First-principles data

With HSE06 hybrid DFT, we obtain for Na2Ga2GeO6 in C2/m a theoretical bandgap of 5.15 eV.
With HSE06 hybrid DFT, we obtain for C1 Cs1 in #189 a theoretical bandgap of 4.11 eV.
Calculations on Br6 Ca2 In1 K1 in #146 (in the KSr2InBr6 lattice) with B1WC yield a theoretical bandgap of 4.68 eV.
With mBEEF, we obtain for C18H4Cl4N4S4 in #2 (at 2 gigapascals) a theoretical bandgap of 1.35 eV.
Calculations on GaAlO3 in Cm with DFT (PBEsol) (remark: doubtful: it relaxed to a cell whose proportions differ from the given one's by over 8%) yield a theoretical bandgap of 3.11 eV. When GaAlO3 (alloy, R-3c) is measured, the band gap is 6.45 eV (film, XPS energy-loss onset).
With r2SCAN meta-GGA, we obtain for Hf4Ru5Ga in P4/mmm a theoretical bandgap of 0.00 eV.
With HSE06 hybrid DFT, we obtain for La3Ni2O7 in I4/mmm a theoretical bandgap of 0.00 eV.
Calculations on Au2 B1 in #58 (in the Pt2B lattice) with HSE06 hybrid DFT yield a theoretical bandgap of 0.00 eV.
Calculations on Ag1 I6 In2 Y1 in #146 with HSE06 hybrid DFT (remark: doubtful: the cell's symmetry or starting geometry may have kept it from a lower structure) yield a theoretical bandgap of 2.56 eV.
With HSE06+D3(BJ), we obtain for Pt3 Se8 Ta1 in #12 (+1.6% uniaxial deformation along [001], cell otherwise fixed) a theoretical bandgap of 0.00 eV.
Calculations on Ca1 Cu1 Li1 S4 Sn1 in #82 with HSE06 hybrid DFT yield a theoretical bandgap of 2.41 eV.
With HSE06 hybrid DFT, we obtain for LaAgSn2Te4 in P2/m a theoretical bandgap of 0.76 eV.
With HSE06 hybrid DFT, we obtain for Cs3 Np1 S8 Sc3 in #166 a theoretical bandgap of 2.81 eV.
Calculations on Co1 Fe2 Se4 in #8 with HSE06 hybrid DFT yield a theoretical bandgap of 0.00 eV.
With HSE06 hybrid DFT, we obtain for Mo4VSTe9 in Cm a theoretical bandgap of 0.00 eV.
Calculations on Ta3TiMn8Ga4 in Pm-3m with rMS-RPBEl (remark: doubtful) yield a theoretical bandgap of 0.00 eV.
Calculations on Ag1 Ca5 O6 in #12 with HSE06 hybrid DFT yield a theoretical bandgap of 1.65 eV.
With HSE06 hybrid DFT, we obtain for Ge1 S1 Te2 Y4 in #10 a theoretical bandgap of 0.00 eV.
With HSE06 hybrid DFT, we obtain for C14H13N3OS in #2 a theoretical bandgap of 3.43 eV.
With HSE06 hybrid DFT, we obtain for C13H16FN5O2S2 in #2 a theoretical bandgap of 4.15 eV.
Calculations on Ge1 Hf2 O8 Ti1 in #65 with GW (G0W0 from r2SCAN) yield a theoretical bandgap of 3.52 eV.
Calculations on Fr2ZnPb in Cmcm with r2SCAN meta-GGA yield a theoretical bandgap of 0.22 eV.
With DD-RSH-CAM with spin-orbit coupling, we obtain for K1 Sb1 in #14 (at the r2SCAN+rVV10 geometry) a theoretical bandgap of 1.44 eV. Measurements on K1 Sb1 (P21/c) find a band gap of 0.9 eV.
With HSE06 hybrid DFT, we obtain for Bi1 O6 Rh1 Sr2 in #12 a theoretical bandgap of 0.97 eV.
With r2SCAN+U, we obtain for Cl2 Mn1 O6 Sb4 in #19 a theoretical bandgap of 2.98 eV.
Calculations on Ag1 F6 Mg1 Na2 in #14 with r2SCAN meta-GGA yield a theoretical bandgap of 1.32 eV.
With HSE06 hybrid DFT, we obtain for Cs1 H6 N2 Se1 in #63 a theoretical bandgap of 0.00 eV.
Calculations on La2 O5 S2 Zr2 in #139 with HSE06 hybrid DFT yield a theoretical bandgap of 3.27 eV.
With HSE06 hybrid DFT, we obtain for cubic CdSe in #216 (under biaxial strain of +2.4% in the (110) plane, other dimensions fixed) a theoretical bandgap of 1.31 eV. As measured, unstrained CdSe (sphalerite, F-43m) has a band gap of 1.7 eV (300 K, direct).
With B3PW91, we obtain for Cs2CaCl2I2 in I4/mmm (+1.5% uniaxial strain along [100]) a theoretical bandgap of 5.78 eV.
With HSE06 hybrid DFT, we obtain for Ba10 Bi9 O30 Y1 in #2 a theoretical bandgap of 1.10 eV.
Calculations on Rb4Ge(P2S6)2 in C2/c (on the r2SCAN+rVV10 structure) with CAM-B3LYP yield a theoretical bandgap of 5.94 eV. In the lab, Rb4Ge(P2S6)2 (monoclinic) shows a band gap of 3.0 eV.